Computed values

| crystal | space group | system | functional | remark | result | experiment |
|---|---|---|---|---|---|---|
| crednerite CuMnO2 | - | - | revPBE+D3 | - | Mn spin magnetic moment m_s 3.12 μB | ordered moment = 3.03 μB (for Mn, roughly, at 4 K, by neutron diffraction, on a powder) |
| TiV2Ni6 | Immm | - | r²SCAN | the magnetic order is undecided | largest site-resolved magnetic moment 0.32 μB; magnetisation μ_0M 0.00 T; magnitude of the spin polarisation P at the Fermi energy 0.00 %; energy change from FM to the most stable non-FM ordering -2 meV per magnetic atom | - |
| AgMo6Se6 | C2/m | - | r²SCAN+rVV10 | - | interband contribution to ε_2 at 3 eV 14; interband contribution to ε_2 at 5 eV 13 | - |
| zinc-blende ZnTe | - | pressure: 4 GPa | DD-r²SCANH | - | calculated lowest direct bandgap 2.883 eV | ZnTe (F-43m) at ambient pressure: band gap = 2.26 eV (298 K) |
| YNiIr2Al4 | R-3m | - | r²SCAN | - | calculated SOC-corrected band gap 0.00 eV | - |
| Pt6AuSn | P4/mmm | - | r²SCAN | - | mean Bader basin volume V_Bader of Pt 16.6 Å^3; mean Bader basin volume V_Bader of Au 15.9 Å^3; mean Bader basin volume V_Bader of Sn 13.0 Å^3 | - |
| glassy SiO2 | - | C incorporated on the O site | HSE | this method missed its lab check; a learned potential made the glass; HSE06 spreads holes too much in silica; often inside a band | spread (1σ) across sites of the vertical defect level above E_v for charge +1 to +2 0.59 eV; spread (1σ) across sites of the vertical defect level above E_v for charge -1 to -2 0.78 eV | - |
| ordered K1.25Na0.75MoO4 | P1 | missing Na atom, 1a position with (x, y, z) = (0.34, 0.67, 0.68) | r²SCAN with HSE06 band edges | - | acceptor ionization energy (-/0) 1.77 eV; E_CBM - E(-/0) 4.11 eV | - |
| ScGaS3 | Pnma | - | r²SCAN | - | ratio of bulk modulus to shear modulus 1.78; speed of longitudinal sound waves 4.63 km/s; transverse sound velocity 2.63 km/s; average speed of sound 2.92 km/s; θ_Debye 305 K; amorphous limit of the lattice thermal conductivity 0.68 W/(m K) | - |
| Ce3O4Br | Cmcm | - | r²SCAN+U | - | valence band effective density of states N_v at 300 K 8.9e+20 per cm³; VB1–VB2 splitting in the spin channel of the VBM 0.00 eV | - |
| BaIn2O4 | P21/c | holes in the valence band | HSE | - | 300 K Seebeck coefficient when doped to 1e+18 carriers per cubic centimeter 658 uV/K; 300 K Seebeck coefficient when doped to 1e+19 carriers per cubic centimeter 459 uV/K; 300 K Seebeck coefficient when doped to 1e+20 carriers per cubic centimeter 258 uV/K; 300 K Seebeck coefficient when doped to 1e+21 carriers per cubic centimeter 40 uV/K | - |
| L12 FePd3 | - | pressure: 2.5 GPa | r²SCAN+SOC | - | DOS within ~0.2 eV of E_F 0.595 states/eV per atom; highest spin magnetic moment among all atomic sites 3.492 μB; maximum absolute site-resolved orbital moment m_orb 0.060 μB | FePd3 (ordered AuCu3 type, Pm-3m) at ambient pressure: ordered moment = 2.73 μB (for Fe) |